Computed values

We ran vdW-DF2 on calcite-type MgCO3 and found that its bulk modulus is 105 GPa. As measured, MgCO3 (R-3c) has a bulk modulus of 114 GPa (magnesite, single crystal, 298 K, adiabatic). We ran PET-OMat-S (machine-learned potential) on FeNiGe2 (space group P6/mmm) (periodic 1/1 multilayer) and found that its bulk modulus is 130 GPa. When LiSc2CoC4 (space group Immm) is calculated with PBEsol, the bulk modulus is 166 GPa. We ran r2SCAN on SrMg2GeSi (space group I4mm) and found that its bulk modulus is 54 GPa. We ran r²SCAN+rVV10 on BiNi2Te2 (space group P63/mmc) and found that its bulk modulus is 50 GPa. When α-As2Te3 is calculated with PBEsol, Reuss's bound, as under hydrostatic pressure, the bulk modulus is 29 GPa. In the lab, it shows a bulk modulus of 24 GPa (powder, high-pressure X-ray diffraction). We ran BEEF-vdW on Nb and found that its bulk modulus is 169 GPa. In the lab, Nb (Im-3m) shows a bulk modulus of 174.9 GPa (polycrystal, ultrasonic interferometry). When KV8O14 (space group Pmc21) is calculated with r2SCAN, the bulk modulus is 152 GPa.